Calculations on monoclinic Bi4 Ge5 Te11 [Cm] with r2SCAN+D4 yield a volume of 31.6 Å³/atom.
With DFT-r2SCAN, we obtain for tetragonal B4 Fe4 Zn1 [P$\bar{4}$m2] a volume of 8.7 Å³/atom.
Calculations on orthorhombic B2 La1 N3 [Cmc2$_1$] with DFT-r2SCAN yield a volume of 11.3 Å³/atom.
Calculations on β-NaN$_3$ with DFT-PBEsol yield a volume of 14.5 Å³/atom.
Calculations on trigonal C3 Ta1 Zr2 [P$\bar{3}$m1] with PET-OMat-S (machine-learned potential) yield a volume of 12.4 Å³/atom.
Calculations on cubic C1 Hf4 N3 [Pm$\bar{3}$m] with LAK yield a volume of 12.0 Å³/atom.
In experiments on SrSeO4 (P21/c), the volume is 14.52 Å³/atom (diffraction). With DFT-r2SCAN, we obtain for monazite-type SrSeO$_4$ a volume of 14.6 Å³/atom.
As measured, Na2 O4 Te1 (Pbcn) has a volume of 13.22 Å³/atom (diffraction). With DFT-HSE06, we obtain for orthorhombic Na2 O4 Te1 [Imma] a volume of 13.2 Å³/atom.
With DFT-r2SCAN, we obtain for hexagonal Rh6 Si4 Zr1 [P$\bar{6}$m2] a volume of 14.1 Å³/atom.
Experiment gives I1 Na1 (Fm-3m) a volume of 33.90 Å³/atom (diffraction). With r2SCAN+rVV10, we obtain for hexagonal I1 Na1 [P6$_3$/mmc] a volume of 39.9 Å³/atom.
With DFT (LDA), we obtain for cubic Mo3 Ni1 [Pm$\bar{3}$m] a volume of 13.7 Å³/atom.
With DFT-PBEsol, we obtain for rhombohedral Al1 N2 Sc1 [R$\bar{3}$m] a volume of 9.7 Å³/atom.
With DFT-r2SCAN, we obtain for cubic Cd3 Ir1 K1 [Pm$\bar{3}$m] a volume of 28.5 Å³/atom.
Experiment gives Ca2 Mg1 O6 W1 (P21/c) a volume of 11.60 Å³/atom (293 K, diffraction). Calculations on monoclinic Ca2 Mg1 O6 W1 [P2$_1$/c] with DFT-r2SCAN yield a volume of 11.6 Å³/atom.
When Ir3 Mo1 (P63/mmc) is measured, the volume is 14.29 Å³/atom (diffraction). Calculations on hexagonal Ir3 Mo1 [P6$_3$/mmc] with CHGNet 0.3.0 (machine-learned potential) yield a volume of 14.7 Å³/atom.
Experimentally, AgIn2 (I4/mcm) at ambient pressure has a volume of 22.17 Å³/atom (diffraction). With DFT-PBEsol, we obtain for φ-AgIn$_2$ [I4/mcm] (under an applied pressure of 4 GPa) a volume of 20.7 Å³/atom.
As measured, LuHg (Pm-3m) has a volume of 23.46 Å³/atom (diffraction). Calculations on CsCl-type LuHg [Pm$\bar{3}$m] with PET-OMAD-S (machine-learned potential) yield a volume of 23.1 Å³/atom.
Calculations on Ba(IO3)2 [R3] with DFT-r2SCAN yield a volume of 19.8 Å³/atom.
With DFT-r2SCAN, we obtain for hexagonal Al3 Sc5 [P6$_3$/mcm] a volume of 22.0 Å³/atom.
Calculations on tetragonal As2 Eu1 Li2 [I4/mmm] with DFT-r2SCAN yield a volume of 19.6 Å³/atom.
Measurements on Ba1 C1 Cl1 N1 S1 (P21/m) find a volume of 23.32 Å³/atom (diffraction). With DFT-HSE06, we obtain for monoclinic Ba1 C1 Cl1 N1 S1 [P2$_1$/m] a volume of 23.9 Å³/atom.
Calculations on wurtzite MgSe with DFT-PBEsol yield a volume of 26.1 Å³/atom.
With DFT-PBE, we obtain for orthorhombic As4 Co1 Cr2 Ni1 [Pmna] a volume of 15.0 Å³/atom.
Calculations on tetragonal Al4 Ba1 [I4/mmm] with DFT-PBEsol yield a volume of 22.9 Å³/atom.
Calculations on PdPtAgH [P3m1] with r2SCAN+rVV10 yield a volume of 12.3 Å³/atom.
Calculations on monoclinic Ag1 Au1 I6 K2 [C2/m] with r2SCAN+rVV10 yield a volume of 38.3 Å³/atom.
With DFT-PBEsol, we obtain for monoclinic Ge1 Ni3 Pt1 Si3 [Pm] (-1.5% strain applied along the [100] axis) a volume of 12.9 Å³/atom.
With DFT-r2SCAN, we obtain for trigonal Li1 N2 Nb1 [P$\bar{3}$m1] a volume of 11.2 Å³/atom.
When unstrained CaZn2P2 (P-3m1) is measured, the volume is 19.31 Å³/atom (diffraction). Calculations on CaZn2P2 [P-3m1] (-1% uniaxial strain along [0001]) with DFT-PBEsol yield a volume of 18.4 Å³/atom.
With r2SCAN+D4, we obtain for triclinic P4 S13 [P1] a volume of 28.4 Å³/atom.
Calculations on trigonal Br2 Pb1 Zr1 [P$\bar{3}$m1] with r2SCAN+rVV10 yield a volume of 27.2 Å³/atom.
In experiments on Fe1 Sb2 Y6 (P-62m), the volume is 26.85 Å³/atom (diffraction). With DFT-PBE, we obtain for hexagonal Fe1 Sb2 Y6 [P$\bar{6}$2m] a volume of 27.2 Å³/atom.